Calculated properties

## cubic ordered CdTe₀.₂₅S₀.₇₅ (P4̄3m, No. 215)
DFT (PBE) results
volume: 28.8 Å³ per atom

## NaCu2VO4 (I-42m)
DFT (r2SCAN) results
volume: 12.1 Å³ per atom

## rock-salt HfC
vdW-DF-cx results
volume: 12.3 Å³ per atom

## tetragonal ordered Ga₀.₅Al₀.₅Sb (P4̄m2, No. 115)
DFT-LDA results
volume: 28.0 Å³ per atom

## hexagonal Re₂AlB (P6₃/mmc, No. 194)
DFT (r2SCAN) results
volume: 12.7 Å³ per atom

## WC-type NbN, -1% (112̄0) biaxial strain
revPBE results
volume: 10.9 Å³ per atom
expt.: unstrained NbN (P-6m2): volume 10.44 Å³/atom (diffraction)

## rhombohedral Pd₃TlPbS₂ (R3̄m, No. 166)
DFT (r2SCAN) results
volume: 20.5 Å³ per atom

## tetragonal B₂NP (P4̄m2, No. 115), -0.5% uniaxial strain parallel to [001]
DFT (PBEsol) results
volume: 8.6 Å³ per atom

## cristobalite-type BPO₄ (I4̄, No. 82)
DFT (r2SCAN) results
volume: 10.5 Å³ per atom
expt.: volume 10.38 Å³/atom (diffraction)

## rhombohedral Ni₃Pb₂S₂ (R3̄m, No. 166)
PET-OMAD-S (machine-learned potential) results
volume: 17.3 Å³ per atom
expt.: volume 17.51 Å³/atom (diffraction)

## trigonal Ba₂AcN₂Cl (P3̄m1, No. 164)
r2SCAN+rVV10 results
volume: 24.9 Å³ per atom

## trigonal Na₂₀Sr₆P₃ (P3̄, No. 147)
DFT (PBEsol) results
volume: 37.9 Å³ per atom

## tetragonal ordered Zn₀.₅Cd₀.₅Te (P4̄m2, No. 115)
DFT (PBEsol) results
volume: 31.0 Å³ per atom

## tetragonal CaAu₆Si₂ (I4/mmm, No. 139)
DFT (r2SCAN) results
volume: 18.3 Å³ per atom

## hexagonal V₆MoGe₆ (P6/mmm, No. 191)
DFT (r2SCAN) results
volume: 14.7 Å³ per atom

## orthorhombic ordered PtTe₀.₅S₀.₅ (Fmmm, No. 69)
DFT-LDA results
remark: doubtful: it relaxed to a cell whose proportions differ from the given one's by over 8%
volume: 20.9 Å³ per atom

## tetragonal In₂Se₅ (I4/m, No. 87)
DFT (r2SCAN) results
volume: 28.1 Å³ per atom

## hexagonal LuSCl (P6₃mc, No. 186)
r2SCAN+rVV10 results
volume: 25.6 Å³ per atom

## Ba2GdTaSe6 (P21/c)
DFT (PBE) results
volume: 29.5 Å³ per atom

## orthorhombic AgZn₂InS₄ (Pmn2₁, No. 31)
DFT (r2SCAN) results
volume: 21.9 Å³ per atom

## tetragonal Lu₂VAsO₈ (I4̄m2, No. 119)
PET-OMAD-S (machine-learned potential) results
volume: 13.0 Å³ per atom

## MAX-phase Ti₂GaC
DFT (r2SCAN) results
volume: 13.6 Å³ per atom

## Nb₂AlC MAX phase (P6₃/mmc, No. 194)
DFT (PBE) results
volume: 14.7 Å³ per atom

## C15 LaPt₂ (Fd3̄m, No. 227)
DFT (PBE) results
volume: 20.2 Å³ per atom
expt.: volume 19.63 Å³/atom (diffraction)

## Hg3WF6 (P-31m)
rev-vdW-DF2 results
volume: 20.8 Å³ per atom

## rhombohedral RbAgSb₂Te₄ (R3̄m, No. 166)
r2SCAN+rVV10 results
volume: 32.2 Å³ per atom

## tetragonal Mg₃Hg₄Pb (P4/mmm, No. 123)
DFT (PBEsol) results
volume: 21.8 Å³ per atom

## TaAs (I41md)
DFT (PBE) results
volume: 17.6 Å³ per atom

## trigonal ordered AlAs₀.₅Sb₀.₅ (P3m1, No. 156), +2% uniaxial strain parallel to [0001]
DFT (PBE) results
volume: 27.1 Å³ per atom

## body-centered tetragonal In, under 0.5 GPa
WC results
volume: 25.9 Å³ per atom
expt.: In (I4/mmm) at ambient pressure: volume 25.49 Å³/atom (diffraction)

## monoclinic Mn(NH₃)H₂ (C2/m, No. 12)
r2SCAN+rVV10 results
volume: 10.3 Å³ per atom

## rhombohedral Li₆SbBi (R3̄m, No. 166), +0.5% (0001) biaxial strain
PET-OMAD-S+D3(BJ) (machine-learned potential) results
volume: 16.4 Å³ per atom